Calculated properties

compound, symmetry, case, theory, volume [Å³ per atom], experiment
KLiSe, "P4/nmm, tetragonal", -, SCAN, 24.2, volume = 24.62 Å³/atom (diffraction)
La2ZnO4, Cmce, -, HSEsol, 13.6, -
BaPd2SnSb, "P2_1/m, monoclinic", -, DFT-PBEsol, 23.6, -
Ba2Rh3Sn, R-3m, -, r2SCAN+rVV10, 21.7, -
BaCu4Se3, "Cmcm, orthorhombic", +3% biaxial strain parallel to (100), DFT-r2SCAN, 20.8, -
TiAu4, "I4/m, tetragonal", +1.5% uniaxial deformation along [100], HISS, 16.8, -
Sr7V8O24, "Pm-3m, cubic", -, DFT-r2SCAN, 11.4, -
Ca3MgSe4, "Pm-3m, cubic", -, DFT (LDA), 23.5, -